PtPdNi₄ (C2/m) | r²SCAN+SOC | orbital moment μ_L of Pt for b-axis magnetisation: 0.107 Bohr magnetons
hexagonal ReB₂ | PBE+D3 | compression modulus: 355 GPa [expt.: bulk modulus = 360 GPa (hexagonal ReB2, synchrotron powder XRD in diamond anvil cell)]
Ga₂TeS₄ (I4/m), sulfur 2p3/2 core state | DFT-HSE06 | electron binding energy with the valence band edge E_v taken as zero: 160.68 eV
Fe₂Ge₃ (P4̄c2) | DFT-PBE | E_form: -0.12 eV/atom
Ga₄HgAs₄Se (R3m), CB electrons | r²SCAN+SOC (remark: The undoped crystal's own electrons and holes change the coefficient by 10 μV/K or more up to 10¹⁸ per cm³ at 900 K, and the second set's often at heavier doping and lower temperature too. Those values hang on the gap, and on giving electrons and holes the same relaxation time. r2SCAN usually makes a gap too narrow. HSE06 gives these bands a gap of 0.90 eV) | thermoelectric power (TEP) at room temperature with doping of 1e+18 per cubic centimetre: -124 uV/K | thermoelectric power (TEP) at room temperature with doping of 1e+19 per cubic centimetre: -39 uV/K
P4132 Mo3Al2C(100) on Fm-3m Cu(100) | r²SCAN+rVV10 | work of separation per unit area: 3.45 J m-2 | shortest film–substrate distance: 2.00 Å | ΔΦ (Mo₃Al₂C relative to Cu): -0.360 eV
Li4SnGeO6 (C2) | DFT-r2SCAN | tin 5s occupation number per atom: 0.6 | normalized first moment of the occupied Sn 5s projected density of states about the VBM: -5.84 eV | tin 5p occupation number per atom: 0.9 | normalized first moment of the occupied Sn 5p projected density of states about the VBM: -3.45 eV | germanium 4s occupation number per atom: 0.6 | normalized first moment of the occupied Ge 4s projected density of states about the VBM: -6.75 eV
Ca2Ni3AgSb4 (P-4m2) | DFT-r2SCAN | unscreened free-carrier plasma energy ħω_p: 3.85 eV | lowest bare plasma energy over all polarisations: 3.22 eV | lowest plasmon energy ħω_pl: 14.35 eV | localised surface plasmon Q factor (−ε_1/ε_2) for 633 nm light: 0.15 | fraction of incident sunlight absorbed by an opaque specimen: 45 % | light transmittance τ_v of a 10 nm layer: 49 %
double perovskite MgLa₂GeO₆ | DFT-r2SCAN | α_e: 3.89 | stabilisation energy of the electron polaron: 262 meV | conduction-band polaron mass: 4.8 m₀ | average ħω_LO: 64 meV
SnMnBiO₆ (Pc) | r²SCAN+U | B/G: 2.39 | longitudinal wave speed c_L: 6.00 km/s | sound velocity v_T (shear mode): 3.11 km/s | average elastic wave velocity v_m: 3.48 km/s | T_Debye: 451 K | κ_min: 1.3 W/mK
Co₃V (P6₃/mmc), under biaxial strain of +3% in the (0001) plane | DFT-HSE06 | mean density of states in a window of roughly ±0.4 eV centred on E_F: 0.363 states/eV per atom
NbInO₄ (Pnc2) | DFT-r2SCAN | average frequency weighted by the In partial VDOS: 171 cm-1 | average frequency weighted by the Nb partial VDOS: 256 cm-1 | average frequency weighted by the O partial VDOS: 440 cm-1
Sr2Pd6SnP (R-3m) | DFT-r2SCAN | principal EFG component V_zz at the Sr site: 1.09 ×10²¹ V/m² | Sr-site field-gradient asymmetry parameter: 0.00 | Sr NQCC (absolute value): 8.01 MHz | highest-frequency Sr NQR line: 1.33 MHz | principal EFG component V_zz at the Sn site: -23.8 ×10²¹ V/m² | Sn-site field-gradient asymmetry parameter: 0.00
CsKPbF6 (P3m1) | HSE06+BSE | ground-state direct-exciton binding energy: 2.953 eV | E_opt (first bright exciton): 3.460 eV | n at 589 nm including e–h interaction: 1.612
C₁₈H₃₄B₂FeN₂ (P1̄) | r²SCAN+rVV10 shifted to the HSE06 gap | long-wavelength refractive index: 1.66 | optical permittivity ε_opt: 2.75 | real part of the complex refractive index at 589 nm: 1.68 | long-wavelength birefringence: 0.071 | birefringence at 589 nm: 0.085 | Abbe number V_d: 46
Ga₃InPSb₂As (Pmm2), [001] axis strained uniaxially by -2% | DFT-r2SCAN | min. optical phonon freq. at Γ (imag. as negative): 57.41 cm-1
Sc₄RbS₆ (P2/m) | DFT-r2SCAN | density: 2.89 g/cm³ | decomposition energy (negative if stable): 29 meV/atom | crystal binding energy relative to isolated atoms: 5.27 eV/atom | total DOS at the Fermi energy: 0.29 per eV per atom
AgRaSF (P4/nmm) | DFT-PBEsol (remark: doubtful) | average electronic part of the relative permittivity: 5.412 | direction-averaged n(0): 2.326
GaBaSb (P3m1) | SevenNet-0+D3(BJ) (machine-learned potential) (remark: doubtful: it relaxed to a cell whose proportions differ from the given one's by over 8%) | elastic stiffness coefficient c44: 14.53 GPa | highest zone-center phonon frequency of the computed cell: 136.5 cm-1 | ν (Hill average): 0.388 | speed of sound (longitudinal, polycrystalline): 2.790 km/s | transverse sound velocity v_t of the polycrystalline aggregate: 1.192 km/s | Debye temperature Θ_D from the average sound velocity: 127.0 K
GaSrGeN₃ (P2₁) | DFT-r2SCAN | mean atomic volume: 13.7 Å3/atom
TiO₅S (010) (C2/c), terminated by 2 O, with 2 O and Ti beneath | DFT-r2SCAN | outward relaxation of surface O atoms relative to the slab center: 0.13 Å
BiNaSe₂ (R3̄m) | r²SCAN+rVV10 | conduction-band density-of-states effective mass: 0.28 m₀ | 300 K effective density of conduction-band states N_C: 3.8e+18 cm^-3 | spacing of the two lowest CBs: 1.22 eV | m_h: 1.0 m₀ | m_h* (DOS): 6.3 m₀ | effective density of states in the valence band at room temperature: 3.9e+20 cm^-3
La₃BO₃N₂ (Pnma), N_O center, Wyckoff position 4c at (0.4, 0.25, 0.42) | r²SCAN with HSE06 band edges | unpaired-electron count n_unp at a net charge of 0: 1 | unpaired-electron count n_unp at a net charge of -1: 0.00
PtAg₂Br₅ (Cmcm) | r²SCAN+rVV10 | optical absorption per unit volume of a small spherical particle in water between 400 and 700 nm: 12 μm²/μm³ | optical absorption per unit volume of a small spherical particle in water between 700 and 1350 nm: 13 μm²/μm³